First-principles data

Calculations on Cd₂MgSeSTe in Cm (+3% biaxial strain in the (001) plane, other dimensions held) with DFT-r2SCAN yield a lowest optical phonon at the zone centre (negative if imaginary) of 50.78 cm⁻¹.
With DFT-r2SCAN, we obtain for Ti$_2$FePdPt$_2$Al$_2$ in P-4m2, #115 a nearest neighbours (Ti–Fe) of 2.63 Å, a nearest neighbours (Ti–Pt) of 2.63 Å, a nearest neighbours (Fe–Al) of 2.65 Å, a nearest neighbours (Pt–Al) of 2.65 Å and a nearest neighbours (Pd–Al) of 2.67 Å.
Calculations on Ni$_7$IrZn$_4$ in P-1, #2 with DFT-r2SCAN yield a states at the Fermi level per eV per atom of its element (Ni 3d) of 0.92, a states at the Fermi level per eV per atom of its element (Ir 5d) of 1.20 and a states at the Fermi level per eV per atom of its element (Zn 3d) of 0.014.
With r²SCAN+rVV10 with HSE06 band edges, we obtain for Zr on La's site in KLaS2 in R-3m (in the growth that favours it most) (remark: further charges may be stable) a formation energy with Fermi level at valence band top (charge +1) of -2.21 eV, a formation energy with Fermi level at valence band top (charge 0) of 0.52 eV, a formation energy with Fermi level at valence band top (charge -1) of 4.24 eV and a formation energy with Fermi level at valence band top (charge -2) of 8.03 eV.
With r²SCAN with HSE06 band edges, we obtain for a hydrogen interstitial defect in La$_2$Cu$_2$O$_2$TeS in P4mm, #99 (at the defect's most favorable μ limit) a formation energy with Fermi level at valence band top (charge +1) of 1.13 eV and a formation energy with Fermi level at valence band top (charge -1) of 2.58 eV.
With r²SCAN+rVV10, we obtain for Ag2AsTeS4 in P1 an elastic constant (C45) of 1.9 GPa, an elastic constant (C46) of -3.8 GPa and an elastic constant (C56) of 1.2 GPa.
With DFT-r2SCAN, we obtain for ZGP (ZnGeP$_2$) in P-4m2, #115 a rms displacement along one axis at 298 K (Zn) of 0.092 Å, a rms displacement along one axis at 298 K (Ge) of 0.078 Å and a rms displacement along one axis at 298 K (P) of 0.080 Å.
With DFT (LDA), we obtain for Zr$_6$CN$_2$ in P-31m, #162 a density of states within about 0.2 eV of the Fermi level of 1.028 states/eV per atom.
With r²SCAN+rVV10, we obtain for C$_{18}$H$_{15}$F$_4$IrNO in P-1, #2 an electrons per atom (filled shells, C 2p) of 2.6, a band centre from the valence band top (filled shells, C 2p) of -5.91 eV, an electrons per atom (filled shells, O 2p) of 4.4, a band centre from the valence band top (filled shells, O 2p) of -6.51 eV, an electrons per atom (filled shells, F 2p) of 5.0 and a band centre from the valence band top (filled shells, F 2p) of -7.12 eV.
With r²SCAN+U, we obtain for Cu$_2$Ru$_3$O$_8$ in C2/m, #12 a net moment of 0.00 μB per atom.
Calculations on La$_6$UO$_{12}$ in R-3, #148 (+1.5% isotropic strain within the (0001) plane) with HISS yield a calculated band gap of 4.55 eV.
With HISS, we obtain for Y2ZnFe3 in R-3m (remark: doubtful) a lowest optical phonon at the zone centre (negative if imaginary) of -111.7 cm⁻¹.
With DFT (LDA), we obtain for a (110) slab of IrCoGa$_2$ in P4/mmm, #123 (film thickness 6.3 Å) a density of states within about 0.2 eV of the Fermi level of 0.907 states/eV per atom, a spin polarisation near the Fermi level of -39.95 % and a largest spin moment on one atom of 0.519 μB.
With DFT-r2SCAN, we obtain for ZrNiRhGa in I-4m2, #119 a mean Bader basin volume (Zr) of 12.6 Å³, a mean Bader basin volume (Ni) of 13.9 Å³, a mean Bader basin volume (Rh) of 18.7 Å³ and a mean Bader basin volume (Ga) of 14.1 Å³.
Calculations on AlAmTaO$_5$ in C2/c, #15 with DFT-r2SCAN yield a field gradient Vzz (Al) of 0.60 ×10²¹ V/m², a field gradient's asymmetry (Al) of 0.81, a quadrupole coupling size (Al) of 2.14 MHz, a highest NQR line (Al) of 0.585 MHz, a field gradient Vzz (Ta) of 18.5 ×10²¹ V/m² and a field gradient's asymmetry (Ta) of 0.60.
Calculations on a (110) slab of BaAs$_3$ in C2/m, #12 (terminated by half a plane of As over As) with r²SCAN+rVV10 yield a work function of 3.81 eV.
With DFT-r2SCAN, we obtain for Zn$_3$FeCr$_8$S$_{16}$ in R3m, #160 (600 K) a frequency below which heat is carried (50%) of 67 cm-1 and a frequency below which heat is carried (90%) of 139 cm-1.
Calculations on RhNiAl2 in Fm-3m with DFT-PBEsol yield a density of states within about 0.2 eV of the Fermi level of 0.610 states/eV per atom and a mean Fermi velocity of 4.906 10⁵ m/s.
Calculations on Sn$_5$Bi in P6/mmm, #191 with DFT-r2SCAN yield a width of hyperbolic range of 0.00 eV and a mean interband ε2 from 800 to 2500 nm of 43.
Calculations on K3LiNp2S6 in C2/m with r²SCAN+rVV10 yield an energy of formation of -1.75 eV per atom.
With DFT-r2SCAN, we obtain for LiNbSeS in P-3m1, #164 an energy of formation of -1.36 eV per atom.
Calculations on wurtzite GaP in P63mc (-2.25% biaxial strain in the (11-20) plane, other dimensions held) with DD-RSH-CAM yield a calculated band gap of 1.87 eV. Experiment gives GaP (P63mc) a band gap of 2.19 eV (nanostructure, film, 10 K, photoluminescence excitation).
With r²SCAN+rVV10, we obtain for K3TlBr4 in I4/mmm a distance to the next valence band of 1.41 eV.
With HSE06 + spin-orbit coupling, we obtain for holes in monoclinic NaSbS2 in C2/c a Seebeck coefficient at 900 K (doping 1e+18 per cm³) of 544 μV/K, a Seebeck coefficient at 900 K (doping 1e+19 per cm³) of 348 μV/K, a Seebeck coefficient at 900 K (doping 1e+20 per cm³) of 172 μV/K and a Seebeck coefficient at 900 K (doping 1e+21 per cm³) of 83 μV/K.
With DFT-PBEsol, we obtain for TiW$_2$TaSi$_4$ in Pmm2, #25 a calculated band gap of 0.00 eV.
With DFT-r2SCAN, we obtain for ordered BaAg$_3$In$_{0.5}$Al$_{0.5}$ in C2/m, #12 an electrons per atom (filled shells, In 5p) of 3.0, a band centre from the Fermi level (filled shells, In 5p) of -1.97 eV, an electrons per atom (filled shells, Al 3p) of 3.0 and a band centre from the Fermi level (filled shells, Al 3p) of -2.24 eV.
Calculations on ordered CaS$_{0.5}$Se$_{0.5}$ in R-3m, #166 ((0001) in-plane biaxial strain of +1.5%, no out-of-plane cell relaxation) with OFR2 yield an energy relative to the unstrained cell of 3.974 meV/atom and a mean in-plane stress, positive in tension of 1.979 GPa.
Calculations on MoTeCl2O2F4 in Cm with r²SCAN+rVV10 yield a net moment of 0.00 μB per atom.
With DFT-r2SCAN, we obtain for La$_6$IrO$_{12}$ in R-3, #148 a mean phonon frequency (La) of 138 cm-1, a mean phonon frequency (Ir) of 188 cm-1 and a mean phonon frequency (O) of 365 cm-1.
Calculations on La2ScMg in P4/mmm with DFT-r2SCAN yield a quadrupole coupling size (Sc) of 9.75 MHz, a highest NQR line (Sc) of 2.09 MHz, a field gradient Vzz (Mg) of -0.11 ×10²¹ V/m², a field gradient's asymmetry (Mg) of 0.00, a quadrupole coupling size (Mg) of 0.506 MHz and a highest NQR line (Mg) of 0.152 MHz.
With r²SCAN shifted to the HSE06 gap, we obtain for laurionite-type lead iodide hydroxide a refractive index at long wavelengths of 2.30, an electronic permittivity of 5.30, a refractive index at 589 nm of 2.43, a birefringence at long wavelengths of 0.097, a birefringence at 589 nm of 0.125 and a Abbe number of 13.
Calculations on Sc$_2$SeSBr$_2$ in Pmm2, #25 with r²SCAN+rVV10 yield an exfoliation energy of 14.2 meV/Å², an exfoliation energy of 47 meV/atom, a layer step in vacuum level of 0.20 eV and a layer thickness between outermost nuclei of 5.81 Å.